First-principles data

Q: What does r²SCAN give for the (010) surface of Y3Pt2Si2 [Cmcm] (ending in 2 Y (out of Y2Pt) over Pt (out of Y2Pt) and 2 Si)?
A: The electron work function is 2.50 eV.

Q: What does r²SCAN give for TlAgTiF6 [P3]?
A: The magnitude of the Ti quadrupole coupling constant is 2.89 MHz and the highest-frequency Ti NQR line is 0.619 MHz.

Q: What does r²SCAN give for BaAuAl6 [P4/mmm]?
A: The unscreened free-carrier plasma energy ħω_p is 4.27 eV, the minimum Drude plasma frequency over polarization directions is 3.41 eV, the lowest plasmon frequency is 12.61 eV, the solar-weighted absorptance of an optically thick sample is 42 %, the T_lum (film thickness 10 nm) is 19 % and the hyperbolic bandwidth is 0.00 eV.

Task: estimate the r²SCAN+rVV10 result for the ZrSiSe/ML HfSe2 contact.
Answer: unrelaxed work of adhesion 0.262 J m-2, sheet-to-surface distance 3.36 Å, contact work function 4.97 eV and vacuum-level shift ΔE_vac upon sheet adsorption 0.107 eV

Task: estimate the diffusion Monte Carlo on cohesion (with LDA's fixed nodes) result for Ca2Cs3Cl7 [I4/mmm, no. 139].
Answer: atomisation energy per atom calculated with diffusion QMC 3.91 eV atom⁻¹

Q: What does r²SCAN+rVV10 give for ThBa3Se7 [Imm2, no. 44]?
A: The Se a-axis RMS displacement at 298 K is 0.111 Å, the root mean square displacement (RMSD) of Se along the crystallographic b axis at 298 K is 0.112 Å and the rms displacement of Se along c at 298 K is 0.115 Å.

Q: What does r²SCAN+rVV10 give for Ga2O3(100) [C2/m] deposited on LuPO4(110) [I4_1/amd]?
A: The W_sep is 0.831 J m-2, the minimum atom–atom distance between film and substrate is 2.01 Å and the interface dipole potential step ΔV is -0.424 eV.

Q: What does HSE06 give for PdK2Br4 [P4/mmm, no. 123]?
A: The theoretical bandgap energy is 2.49 eV.
When it is measured, the optical gap is 1.82 eV (single crystal, 8 K, optical absorption).

Q: What does r²SCAN with HSE06 band edges give for a vacancy on the Ti sublattice (V_Ti) in rhombohedral TiBaO3 [R3m, no. 160] (in the growth limit that most favours this defect)?
A: The formation energy in the +2 charge state with the Fermi level at the valence band maximum is 3.08 eV, the formation energy in the +1 charge state with the Fermi level at the valence band maximum is 3.37 eV, the formation energy in the -1 charge state with the Fermi level at the valence band maximum is 5.95 eV, the formation energy in the -2 charge state with the Fermi level at the valence band maximum is 8.04 eV and the formation energy in the -4 charge state with the Fermi level at the valence band maximum is 9.55 eV.

Q: What does an estimate of Ce³⁺'s light (r²SCAN+U ΔSCF and a learned potential's force constants) give for GdNa2KI6 [C2, no. 5]?
A: The estimated Ce³⁺ Stokes shift is 0.08 eV and the est. emission FWHM per band (Ce³⁺ doublet, 300 K) is 110 meV.

Q: What does r²SCAN shifted to the HSE06 gap give for Ca2Ga2SiO6(OH)2 [I-42m]?
A: The zero-frequency electronic refractive index is 1.66, the electronic contribution to the dielectric constant is 2.75, the real part of the complex refractive index at 589 nm is 1.67, the long-wavelength birefringence is 0.001, the optical anisotropy Δn (589 nm) is 0.001 and the ν_d is 57.

Q: What does r²SCAN give for Sn2Mg6N [Fm-3m, no. 225]?
A: The ΔE_f is -0.38 eV atom⁻¹.